DFT results

ScAsSe₃ in #176 was studied in r2SCAN+rVV10, where its volume equals 27.3 Å³ per atom.
Within r²SCAN, NaAcOCl₂ in #129 is found to have a hole mass (in the ab plane) of 1.5 m_e.
Within r²SCAN, Ba₄RhIr₂O₁₀ in #36 is found to have a computed band gap of 0.26 eV.
Ni₂GeS₃ in #9 was studied in r²SCAN, where its net moment equals 0.00 μB per atom.
Within r²SCAN, Tl₂Ba(CO₃)₂ in #166 is found to have an energy above hull of 52 meV/atom, a cohesive energy of 5.23 eV/atom, a density of 5.85 g/cm³ and a formation energy with spin-orbit coupling of -1.697 eV/atom.
Within r2SCAN+U, CaCr(PO₄)₂ in #12 is found to have a mean electron mass of 1.40 electron masses.
Within r²SCAN, amorphous Mo41B40W19 (remark: a learned potential made the glass; this method failed its lab check) is found to have a total thermal conductivity (600 K) of 10.4 W/(m K).
A (011)-oriented surface of BeZr₄Ta₂Br₁₂ in #2 was studied in r2SCAN+rVV10, where its surface energy equals 0.24 J/m².
Within r²SCAN, Ca₂YZn₄Ge₄ in #71 is found to have a resistivity times mean free path along worst axis of 54.7 ×10⁻¹⁶ Ω m².
Within PBEsol, Zr8Ir5RhPd2 in Cm is found to have a density of 11.55 g/cm³, a mean distance to the nearest neighbour of 2.674 Å, a lattice constant a of 10.76 Å, a lattice constant b of 8.806 Å, a lattice constant c of 8.122 Å and a β of the conventional cell of 131.4 °.
Ca3Cr2O8 in C2 was studied in r2SCAN+U, where its density equals 3.61 g/cm³.
BaMo₂O₅(SeO₃)₂ in #36 was studied in r²SCAN, where its highest phonon frequency equals 986 cm-1, its highest longitudinal phonon frequency at gamma equals 986 cm-1, its mean phonon frequency equals 369 cm-1, its Debye temperature of the mean phonon frequency equals 709 K, its widest phonon gap equals 51 cm-1 and its zero point energy equals 68.7 meV/atom.
Pd₅Pt₆Au in #71 was studied in r²SCAN, where its energy of formation equals -0.01 eV per atom.
Within r²SCAN, Pd₂ZnIn in #225 is found to have a computed band gap of 0.00 eV.
Cs₂Cu(SeO₄)₂ in #2 was studied in r²SCAN, where its distance to the next valence band of its spin equals 0.59 eV.
In the lab, unstrained CaO (Fm-3m) shows a smallest direct gap of 7.08 eV (assigned to Γ though others put the least direct gap at X, at an unstated temperature). Within HSE06, rock-salt CaO in Fm-3m (+2.4% uniaxial strain along [110]) is found to have a computed smallest direct gap of 5.650 eV, an energy relative to the unstrained cell of 4.663 meV/atom and a uniaxial stress, positive in tension of 4.454 GPa.
Within r2SCAN+rVV10, Ba3EuBr4F4 in P4mm is found to have an energy above hull of 12 meV/atom, a cohesive energy of 4.97 eV/atom and a density of 5.54 g/cm³.
Within r²SCAN, HfMn₂Pt₅ in #139 is found to have an energy of formation of -0.92 eV per atom.
Within MS2, TaNiGa₂ in #123 is found to have an energy of formation of -0.30 eV per atom.
Within r²SCAN, NaPbYF6 in P42nm is found to have a distance to the next valence band of 0.00 eV.
Y2IrAl3 in P63/mmc was studied in r²SCAN, where its states at the Fermi level equals 0.32 per eV per atom.
Ni₂VSe₄ in #12 was studied in r²SCAN, where its net moment equals 0.00 μB per atom.
Within r²SCAN, Cs₂Li₂GeO₄ in #2 is found to have a field gradient Vzz (Ge) of 4.97 ×10²¹ V/m², a field gradient's asymmetry (Ge) of 0.98, a quadrupole coupling size (Ge) of 23.5 MHz and a highest NQR line (Ge) of 3.60 MHz.
Within r²SCAN, a thin (0001)-oriented layer of Mn₂Ga₂Sn (thickness ≈ 15 Å, indices referred to the ordered cell, Pb substituted for the outermost Ga) is found to have a computed band gap of 0.00 eV.